DFT results

K2Li4LaAcAs4 (C2/m), +1% biaxial strain in the (001) plane
functional: DFT-r2SCAN
mean atomic volume: 25.8 Å3/atom

Ru2SiB2 (I4/mmm)
functional: DFT-r2SCAN
mean atomic volume: 10.3 Å3/atom

Cs3InP2 (Ibam)
functional: DFT-PBEsol
mean atomic volume: 36.5 Å3/atom
experiment: Cs3InP2 (P-1): volume 38.09 Å³/atom (diffraction)

GeOSe (Cc)
functional: DFT-r2SCAN
mean atomic volume: 22.4 Å3/atom

TlAl3Te5 (R32)
functional: DFT-r2SCAN
mean atomic volume: 33.9 Å3/atom

silver tetracyanoborate (P-43m)
functional: DFT-r2SCAN
mean atomic volume: 18.9 Å3/atom

Zr3CNS (P-3m1)
functional: DFT-r2SCAN
mean atomic volume: 14.3 Å3/atom

Sr2Mo2CP2 (C2/m), +1% biaxial strain in the (100) plane
functional: DFT-PBEsol
mean atomic volume: 19.7 Å3/atom

K5AuO2S (P4/mmm)
functional: SevenNet-l3i5 (machine-learned potential)
mean atomic volume: 28.5 Å3/atom

InAl5P2As4 (P3m1), -1% biaxial strain in the (0001) plane
functional: GFN1-xTB (tight binding)
mean atomic volume: 22.1 Å3/atom

Ag5PdAl (P1)
functional: DFT-r2SCAN
mean atomic volume: 16.5 Å3/atom

InTlF6 (R-3)
functional: DFT-HSE06
mean atomic volume: 16.6 Å3/atom